compound & symmetry & case & theory & remark & result & experiment \\
\hline
KCuRuF6 & C2 & - & DFT-r2SCAN & - & DOS effective mass m$_{d}$* of the conduction band 19 m0; effective density of states in the conduction band at 300 K 2.1e+21 per cm³; CB1–CB2 separation within the CBM spin channel 0.47 eV; energy of the opposite-spin conduction band minimum above the CBM 1.96 eV; m$_{dh}$* 26 m0; effective density of states in the valence band at 300 K 3.3e+21 per cm³ & - \\
Ca6Sb2AsP & P21/c & O on As's site, in the growth that favours it most & r²SCAN+rVV10 with HSE06 band edges & further charges may be stable & formation energy in the +1 charge state with the Fermi level at the valence band maximum 0.56 eV; formation energy in the -1 charge state with the Fermi level at the valence band maximum 4.46 eV & - \\
C12H24CuN10O8 & P-1 & - & DFT-HSE06 & - & theoretical minimum direct band gap 4.26 eV & - \\
Y4C3 & I-43d & (100) surface & r²SCAN+rVV10 & - & surface ionization potential (semilocal DFT) 3.28 eV; CBM depth below vacuum (semi-local functional) 2.55 eV & - \\
MoO$_{3}$(100)/t-ZrO$_{2}$(100) stack & - & - & r²SCAN+rVV10 & - & ideal work of separation (W$_{sep}$) 0.584 J/m²; shortest film–substrate distance 2.28 Å; interface dipole barrier 0.576 eV & - \\
FeNi7 & Fm-3m & - & DFT-HSE06 & - & formation energy per atom -0.12 eV/atom & - \\
La$_{2}$AuSn$_{2}$ & C2/m, monoclinic & - & DFT-r2SCAN & - & 5s-projected electron count per Sn site in the occupied bands 1.4; band center ε_5s − E$_{F}$ of occupied Sn states -7.57 eV; 5p-projected electron count per Sn site in the occupied bands 2.9; band center ε_5p − E$_{F}$ of occupied Sn states -2.44 eV & - \\
Mg$_{2}$Cd$_{2}$TeSe$_{3}$ & C2, monoclinic & - & r²SCAN+rVV10 and r²SCAN & - & elastic constant C$_{11}$ 69.1 GPa; elastic constant C$_{12}$ 43.3 GPa; elastic constant C$_{13}$ 34.5 GPa; elastic constant C$_{22}$ 60.0 GPa; elastic constant C$_{23}$ 43.1 GPa; elastic constant C$_{33}$ 68.5 GPa & - \\
Ba$_{2}$GaAl$_{7}$ & P$\bar{4}$m2, tetragonal & - & DFT-r2SCAN & - & imaginary part of the interband dielectric function at 3 eV 17; imaginary part of the interband dielectric function at 5 eV 4.3 & - \\
BaRuGa3 & #8 & - & DFT-r2SCAN & - & distance between the nearest ruthenium and gallium atoms 2.40 Å; distance between the nearest barium and gallium atoms 3.29 Å & - \\
InSn$_{2}$Br$_{5}$ & I4/mcm, tetragonal & mobile holes (h⁺) & r²SCAN + SOC & - & largest ratio of power factor to scattering time at 300 K 22 ×10¹⁰ W/(m K² s); largest ratio of power factor to scattering time at 600 K 31 ×10¹⁰ W/(m K² s); largest ratio of power factor to scattering time at 900 K 33 ×10¹⁰ W/(m K² s) & - \\
SrAg$_{2}$VS$_{4}$ & I222, orthorhombic & - & DFT-r2SCAN & - & volume scaling exponent of the magnetic moment -0.54; bulk modulus under hydrostatic loading 49.1 GPa & - \\
L12 ScAl3 & Pm-3m & - & DFT-r2SCAN & - & volume 17.1 A^3/atom & - \\
Ba3RhAu2 & Pnma & - & DFT-r2SCAN & - & Fermi-level DOS projected onto Ba 5d orbitals (per eV per Ba atom) 0.59; Fermi-level DOS projected onto Rh 4d orbitals (per eV per Rh atom) 0.44; Fermi-level DOS projected onto Au 5d orbitals (per eV per Au atom) 0.048 & - \\
La$_{3}$Cu & P4/mmm, tetragonal & - & SevenNet-l3i5 (machine-learned potential) & doubtful: it relaxed to a cell whose proportions differ from the given one's by over 8%; without LO-TO splitting & highest optical phonon frequency at Γ 89 cm^-1 & - \\
Mn$_{5}$Fe$_{2}$ & C2/c, monoclinic & - & DFT-r2SCAN & - & elastic constant C$_{44}$ 37.2 GPa; elastic constant C$_{55}$ 99.1 GPa; elastic constant C$_{66}$ 50.9 GPa; elastic constant C$_{15}$ 6.4 GPa; elastic constant C$_{25}$ 6.9 GPa; elastic constant C$_{35}$ -4.9 GPa & - \\
BaSrPb$_{2}$Br$_{2}$ & R$\bar{3}$m, rhombohedral & 2/2 SL & SevenNet-l3i5 (machine-learned potential) & - & Hill-averaged shear modulus G$_{H}$ 4.80 GPa; modulus of elasticity (Hill average) 13.50 GPa; second-order elastic constant C$_{11}$ 34.22 GPa; second-order elastic constant C$_{12}$ 27.02 GPa; second-order elastic constant C$_{13}$ 19.93 GPa; second-order elastic constant C$_{33}$ 24.54 GPa & - \\
tetragonal zircon BiVO4 & I41/amd & - & r²SCAN+rVV10 & - & volume 14.2 A^3/atom & volume = 14.63 Å³/atom (diffraction) \\
TlTeS & P1, triclinic & (001)-plane biaxial strain: +0.75% & DFT-PBEsol & doubtful & ε$_{∞}$ (isotropic average) 18.19; directionally averaged long-wavelength refractive index 4.265 & - \\
Na$_{2}$Cu(NO$_{3}$)$_{4}$ & P2$_{1}$/c, monoclinic & - & DFT-r2SCAN & - & distance to the convex hull 0.0 meV/atom; E$_{coh}$ 3.83 eV/atom; mass per unit volume 2.47 g/cm3 & - \\
Ca$_{2}$MoO$_{4}$ & Pbca, orthorhombic & - & r²SCAN+U & - & bulk modulus 142 GPa & - \\
Ti$_{2}$ON & P4/mmm, tetragonal & - & DFT-r2SCAN & - & V$_{zz}$(O) -0.08 ×10²¹ V/m²; asymmetry parameter of the electric field gradient at O 0.36; abs(C$_{Q}$) for O 0.049 MHz; maximum oxygen nuclear quadrupole resonance (NQR) frequency 0.014 MHz; V$_{zz}$(N) 0.06 ×10²¹ V/m²; asymmetry parameter of the electric field gradient at N 0.12 & - \\
Ba$_{2}$Pt$_{3}$CuZn$_{4}$ & P$\bar{4}$m2, tetragonal & - & DFT-r2SCAN & - & L* (CIELAB colour) 78; a* (CIELAB colour) 4; CIELAB yellow-blue coordinate b* 4; C* 5 & - \\
Si$_{3}$Ge$_{2}$Sn & P3m1, trigonal & -2.4% axial strain along [0001] at fixed cross-section & DFT-PBEsol & - & mean density of states in a window of roughly ±0.2 eV centred on E$_{F}$ 0.103 states/eV per atom; strain energy E$_{s}$ 6.852 meV/atom; uniaxial stress (tension positive) -3.919 GPa & - \\
columbite-type ZnV$_{2}$O$_{6}$ & - & Zn interstitial, at the defect's most favorable μ limit & r²SCAN with HSE06 band edges & - & formation energy in the +2 charge state with the Fermi level at the valence band maximum -2.45 eV & - \\
SrLaNiRuO$_{6}$ & Pc, monoclinic & - & r²SCAN+U & - & bulk-to-shear modulus ratio 2.26; longitudinal sound velocity v$_{L}$ 6.23 km s⁻¹; shear wave velocity 3.29 km s⁻¹; mean sound speed 3.68 km s⁻¹; Debye temperature T$_{D}$ 476 K; κ$_{L}$,min 1.3 W/m·K & - \\
RbAgReBr$_{6}$ & P$\bar{3}$1c, trigonal & - & r²SCAN+rVV10 & - & 4p-projected electron count per Rb site in the occupied bands 6.0; DOS-weighted average of E − E$_{VBM}$ over occupied Rb 4p states -10.09 eV; 4d-projected electron count per Ag site in the occupied bands 9.9; DOS-weighted average of E − E$_{VBM}$ over occupied Ag 4d states -1.94 eV; 5d-projected electron count per Re site in the occupied bands 5.1; DOS-weighted average of E − E$_{VBM}$ over occupied Re 5d states -2.96 eV & - \\
Ba$_{2}$LaAg$_{5}$Se$_{6}$ & C2/m, monoclinic & - & r²SCAN + SOC & - & undoped thermopower at 900 K with ∇T along the direction of best electrical conduction -300 μV K⁻¹; S (undoped, second-best conducting axis, 900 K) -568 μV K⁻¹; Seebeck coeff. (intrinsic, 3rd most conductive direction, 900 K) 224 μV K⁻¹ & - \\
AgHg$_{2}$GaS$_{4}$ & I$\bar{4}$2m, tetragonal & +2% equibiaxial strain in (001), other strain components zero & HISS+SOC & - & theoretical band gap E$_{g}$ 1.62 eV & - \\
CsTl2ZnCl5 & I4/mcm & - & r²SCAN+rVV10 & - & 5p-projected electron count per Cs site in the occupied bands 6.0; DOS-weighted average of E − E$_{VBM}$ over occupied Cs 5p states -6.47 eV; 6s-projected electron count per Tl site in the occupied bands 1.9; DOS-weighted average of E − E$_{VBM}$ over occupied Tl 6s states -3.05 eV; 6p-projected electron count per Tl site in the occupied bands 0.8; 3d-projected electron count per Zn site in the occupied bands 10 & - \\
W6PtGa & Pm-3 & - & DFT-HSE06 & - & lowest zone-center optical phonon frequency (negative if imaginary) 106.1 cm^-1 & - \\
Sc6PtCu5 & Cmmm & - & DFT-r2SCAN & - & volume 17.1 A^3/atom & - \\